Calculated properties

Within r²SCAN+SOC, orthorhombic K2AsP2 (Fmmm, #69) is found to have a valence-band spin-splitting energy of 0.00 meV, a spin-splitting parameter α of the valence band of 0.00 eV Å, a conduction band spin-splitting energy of 0.00 meV and a conduction band spin splitting parameter α_c of 0.00 eV Å. tetragonal RuLaAsN (P4/nmm, #129) was studied in DFT-r2SCAN, where its ħω_p equals 3.22 eV, its r.m.s. Fermi speed equals 4.72 ×10⁵ m/s, its resistivity–mean free path product (ρλ) equals 22.9 ×10⁻¹⁶ Ω m², its ω_p,min equals 2.99 eV, its ω_p,max equals 3.33 eV and its figure of merit ρλ along the optimal transport axis equals 20.9 ×10⁻¹⁶ Ω m². Within DFT-r2SCAN, Cu4Zn2Ge (Cmmm) is found to have a number of electrons in occupied 4p states per Ge atom of 3.3 and a centre of gravity of the occupied Ge 4p states with respect to the Fermi energy of -4.15 eV. orthorhombic ordered Mg0.5Zn0.5Se (Pna21, #33) was studied in r²SCAN+rVV10, where its electric field gradient V_zz at Mg equals 0.115 ×10²¹ V/m², its quadrupole asymmetry parameter for magnesium equals 0.76, its magnitude of e²qQ/h at the Mg site equals 0.554 MHz, its Mg NQR frequency ν_NQR (highest line) equals 0.152 MHz, its electric field gradient V_zz at Zn equals 0.125 ×10²¹ V/m² and its quadrupole asymmetry parameter for zinc equals 0.43. Within r²SCAN+rVV10, orthorhombic ordered Mg0.75Cd0.25Se(100) (Pmn21, #31) is found to have a specific surface energy of 0.56 J m-2. Al vacancy in CuHg2AlSe4 (I-4) (in the growth that favours it most) was studied in r²SCAN+rVV10 with HSE06 band edges (remark: further charges may be stable), where its defect formation energy ΔH_D,q (q = 0, E_F = E_V) equals 2.11 eV, its defect formation energy ΔH_D,q (q = -1, E_F = E_V) equals 2.26 eV, its defect formation energy ΔH_D,q (q = -2, E_F = E_V) equals 2.88 eV and its defect formation energy ΔH_D,q (q = -3, E_F = E_V) equals 3.40 eV. the monoclinic Ba3As14 (010)/tetragonal AgAlSe2 (110) interface was studied in r²SCAN+rVV10, where its ideal work of separation (W_sep) equals 0.51 J m-2, its shortest interfacial contact distance equals 2.52 Å and its interface dipole barrier equals -0.58 eV. In2GaAlAs3P (Cm) (-2% biaxial strain in the (001) plane) was studied in DFT-PBEsol, where its cell volume per atom equals 24.1 A^3/atom. monoclinic V3Se4(010) (C2/m, #12) (5.0-Å-thick slab) was studied in DFT-HSE06 (remark: not the ground state), where its maximum local spin moment equals 2.156 μB. orthorhombic SnInAgS4 (Imma, #74) (for T = 600 K) was studied in DFT-r2SCAN, where its 50% quantile of the κ_L-weighted phonon frequency distribution equals 29 1/cm and its 90% quantile of the κ_L-weighted phonon frequency distribution equals 127 1/cm. orthorhombic Sn4Cu4Nd3 (Immm, #71) was studied in DFT-r2SCAN, where its cell volume per atom equals 21.8 A^3/atom. tetragonal GaCo4Fe3 (P-4m2, #115) was studied in DFT-r2SCAN, where its crystal density equals 8.51 g/cm3, its energy above the convex hull of competing phases equals 162 meV per atom, its E_coh equals 4.55 eV atom⁻¹ and its density of states at the Fermi energy equals 0.61 per eV per atom. Within r²SCAN+rVV10, Pb2Fe(CN)6 (P-3) is found to have a heat of formation of 0.17 eV atom⁻¹. Within DFT-r2SCAN, tetragonal ZnAu2Mg3Sc2 (P-4m2, #115) is found to have an ε_2 at 3 eV excluding the intraband (Drude) term of 12 and an ε_2 at 5 eV excluding the intraband (Drude) term of 8.8. Within DFT-r2SCAN, Ca2Ga3Al5 (Ibam) is found to have a R at λ = 450 nm of 63 %, a R at λ = 550 nm of 60 %, a R at λ = 633 nm of 58 % and a R at λ = 650 nm of 57 %. Within DFT-r2SCAN, orthorhombic In3Hf2Mg3 (Pmmm, #47) is found to have a stiffness matrix element C44 of 57.8 GPa, a stiffness matrix element C55 of 59.6 GPa and a stiffness matrix element C66 of 58.6 GPa. triclinic C11H12AgBrN2 (P-1, #2) was studied in r²SCAN+rVV10, where its m*_h,a equals 0.60 mₑ and its hole effective mass m_h* at 20° from [010] equals 7.8 mₑ. Sc2MnSi2 (C2/m) was studied in DFT-r2SCAN, where its cell volume per atom equals 17.2 A^3/atom. triclinic Cr2CuO6 (P-1, #2) was studied in DFT-r2SCAN, where its average on-site plus induced spin moment μ_s per Cu equals 0.61 μB and its average on-site plus induced spin moment μ_s per Cr equals 0.84 μB. cubic KCsSe (F-43m, #216) (lattice fixed to that of CsKS) was studied in DFT-HSE06, where its nearest-neighbor distance averaged over all atoms equals 3.399 Å and its Se-site bond length averaged over the 8 nearest neighbours equals 3.399 Å. Within DFT-r2SCAN, 21H-silicon carbide (biaxially strained by -3% in the (0001) plane) is found to have a total energy per atom referenced to zero strain of 38.77 meV per atom and a direction-averaged in-plane stress σ_ip (positive for tension) of -21.22 GPa. Within DFT-r2SCAN, tetragonal PdRhMo (I4mm, #107) is found to have a stiffness matrix element C11 of 416 GPa, a stiffness matrix element C12 of 81.3 GPa, a stiffness matrix element C13 of 196 GPa, a stiffness matrix element C33 of 341 GPa, a stiffness matrix element C44 of 128 GPa and a stiffness matrix element C66 of 62.0 GPa. Within r²SCAN+rVV10, orthorhombic AgLaTe2 (Amm2, #38) is found to have an energy above the hull (EAH) of 109 meV per atom, an E_coh of 4.22 eV atom⁻¹, a crystal density of 6.51 g/cm3 and a formation energy with SOC of -1.116 eV atom⁻¹. hexagonal Al3PdIrNiZr3 (P-6, #174) was studied in DFT-r2SCAN, where its resistivity–mean free path product along the worst axis equals 145 ×10⁻¹⁶ Ω m². Within DFT-r2SCAN, Ca2CuGe3 (Pmm2) is found to have an electric field gradient V_zz at Cu of 5.27 ×10²¹ V/m², a quadrupole asymmetry parameter for copper of 0.62, a magnitude of e²qQ/h at the Cu site of 28.0 MHz and a Cu NQR frequency ν_NQR (highest line) of 14.9 MHz. Within r²SCAN+U, triclinic FeCsSbF6 (P1, #1) is found to have a magnetic moment per atom of 0.44 μ_B/atom. Within HSE06+SOC, mobile holes (h⁺) in hexagonal SnCdNa2 (P63/mmc, #194) is found to have a thermoelectric power at 300 K and a carrier density of 1e+18 cm⁻³ of 2 μV/K, a thermoelectric power at 300 K and a carrier density of 1e+19 cm⁻³ of 2 μV/K, a thermoelectric power at 300 K and a carrier density of 1e+20 cm⁻³ of 10 μV/K and a thermoelectric power at 300 K and a carrier density of 1e+21 cm⁻³ of 29 μV/K. Within DFT-HSE06, a randomly substituted solid solution of AgInSe0.5S1.5 (I-42d, #122) is found to have a computed E_gap of 1.33 eV. Within DFT-r2SCAN, a randomly substituted solid solution of Zr0.625Nb0.375O2 (P21/c, #14) is found to have a mean absolute spin magnetic moment within Nb atomic spheres of 0.41 μB. Ni3Ti-type Pd3Zr was studied in revPBE+D3, where its heat of formation equals -0.86 eV atom⁻¹. In the lab, Pd3Zr (P63/mmc) shows a formation enthalpy of -338 kJ/mol. amorphous In-Ga-Al-Zn-O (cation ratio In:Ga:Al:Zn = 43:37:13:7) was studied in r²SCAN+rVV10 (remark: a learned potential made the glass), where its high-frequency dielectric constant equals 3.88 and its relative permittivity ε_r (static) equals 13.6. The (100) surface of Pr4Bi3 (I-43d) (ending in half a plane of Pr over 2 Bi) was studied in r²SCAN+rVV10, where its workfunction equals 3.43 eV.